According to r2SCAN+rVV10, cubic BaSnO3 (110)/cubic Ge (110), lattice match 2 has a separation work of 1.68 J m-2, a shortest interatomic distance across the interface of 1.87 Å and an interface dipole potential of -0.0913 eV.
At the r2SCAN+rVV10 level, Fm-3m Rh(100) on Cmcm Ta3N5(110) (remark: this method failed a lab check: work of separation) shows a separation work of 2.52 J m-2.
According to r2SCAN+rVV10, Nd4S3Br6 [C2/c] has a neodymium phonon band centre of 109 cm⁻¹, a sulfur phonon band centre of 240 cm⁻¹ and a bromine phonon band centre of 103 cm⁻¹.
According to r²SCAN, MnCoPt3 [Cmcm] has a ρλ along the worst axis of 37.7 ×10⁻¹⁶ Ω m².
According to r2SCAN+D3(BJ), Ti2Ta2Se7Te [Pm] ((001) plane strained biaxially by -3%, remaining dimensions unchanged) has an average nearest-neighbor distance of 2.557 Å, a minimum first-shell distance around Ta of 2.570 Å and a first-shell Ta bond distance (max.) of 2.588 Å.
At the r²SCAN level, La4N3S [R-3m] shows a DOS(E_F) of 0.19 per eV per atom.
At the r2SCAN+rVV10 level, Se60Ge30P10 glass (remark: a learned potential made the glass; its conductivities tend to be high) shows a Cahill-Pohl lower limit to the thermal conductivity at 300 K of 0.29 W m⁻¹ K⁻¹, a Cahill-Pohl minimum thermal conductivity at high temperature of 0.30 W m⁻¹ K⁻¹, a longitudinal speed of sound of 2.40 km s⁻¹ and a shear wave speed of 1.35 km s⁻¹.
According to r2SCAN+rVV10, Ba3SrTe4 [Cmmm] (absolute temperature 600 K) has a cutoff frequency for 50% of the phonon heat transport of 44 cm⁻¹ and a cutoff frequency for 90% of the phonon heat transport of 78 cm⁻¹.
According to r²SCAN, La3Ti2O4N3 [I-4m2] has an O 2p PDOS per atom integrated over occupied states of 4.8, a mean energy of the filled oxygen 2p states measured from the valence band edge of -3.29 eV, a N 2p PDOS per atom integrated over occupied states of 4.1 and a mean energy of the filled nitrogen 2p states measured from the valence band edge of -2.00 eV.
According to r²SCAN, Ru6Zn2SiGe3 [I4mm] has a mass per unit volume of 10.21 g cm⁻³, an average nearest-neighbor distance of 2.538 Å, a unit-cell parameter a of 4.213 Å, a cell parameter along the c axis of 18.02 Å, an avg. distance from Si to its 8 NNs of 2.546 Å and an avg. distance from Ge to its 8 NNs of 2.562 Å.
According to r2SCAN+U, NiPO4 [P21/c] has a calculated band gap E_g of 1.7 eV.
At the r2SCAN+rVV10 level, Ba2U(SH)S4 [Cmc21] shows a shortest H–S bond length of 1.35 Å, a shortest U–S bond length of 2.44 Å and a shortest Ba–S bond length of 3.09 Å.
According to r²SCAN, Pb4HgS5 [R-3m] has an average volume per atom of 25 Å3/atom.
According to r²SCAN, the (011) surface plane of SrCuScTe3 [Cmcm] has a surface energy γ of 0.3 J m-2.
At the r²SCAN level, the 119Sn Mössbauer resonance in Y3CoSn3 [C2/m] shows a ⟨δ⟩ relative to CaSnO3 or SnO2 of 1.82 mm/s.
According to r²SCAN, LaPdGa [P-62m] has a main component V_zz of the EFG tensor at La of 12.0 ×10²¹ V/m², a lanthanum electric field gradient (EFG) asymmetry parameter of 0.51, a modulus of the lanthanum nuclear quadrupole coupling e²Qq/h of 59.8 MHz, a highest La NQR frequency of 12.5 MHz, a main component V_zz of the EFG tensor at Ga of -4.06 ×10²¹ V/m² and a gallium electric field gradient (EFG) asymmetry parameter of 0.07.
According to r²SCAN, the (10-10) surface plane of LaRhSn [P-62m] (top layer La, then Rh) has a workfunction of 2.7 eV.
At the r²SCAN level, Pd3S8 [R-3] shows a compression modulus of 76 GPa.
According to r2SCAN and HSE06, RbCr5S8 [C2/m] has a strongest IR peak position of 307 cm⁻¹, an integrated molar absorption coefficient of the strongest IR band of 903 km/mol, a total infrared absorption intensity of 4549 km/mol and a maximum polar-mode LO frequency ω_LO of 396 cm⁻¹.
According to HSE06, C12H15N7O2 [P21/m] has a calculated band gap E_g of 4.1 eV.
At the PBEsol level, Ag3Pd [Pm-3m] shows a lowest optical-branch frequency at the BZ center (negative for an imaginary mode) of 124.3 cm⁻¹.
According to r2SCAN+rVV10, amorphous Sn80In12W8 oxide (remark: a learned potential made the glass; this method failed its lab check; its conductivities tend to be low) has a κ_AF(100 K) of 0.414 W m⁻¹ K⁻¹, a κ_AF(150 K) of 0.555 W m⁻¹ K⁻¹, a κ_AF(200 K) of 0.653 W m⁻¹ K⁻¹, a κ_AF(250 K) of 0.723 W m⁻¹ K⁻¹, a κ_AF(400 K) of 0.833 W m⁻¹ K⁻¹ and a κ_AF(500 K) of 0.866 W m⁻¹ K⁻¹.
According to HSE06, clinopyroxene magnesium metagermanate has an average volume per atom of 11 Å3/atom. As measured, it has a volume of 10.88 Å³/atom (293 K, diffraction).
According to r2SCAN+rVV10, the 119Sn Mössbauer resonance in In5Sn2Bi5 [C2/m] has an isomer shift at Sn nuclei (CaSnO3 or SnO2 standard) of 2.76 mm/s, a tin quadrupole splitting Δ of 0.37 mm/s, a main component V_zz of the EFG tensor at Sn of -4.20 ×10²¹ V/m² and a tin electric field gradient (EFG) asymmetry parameter of 0.58.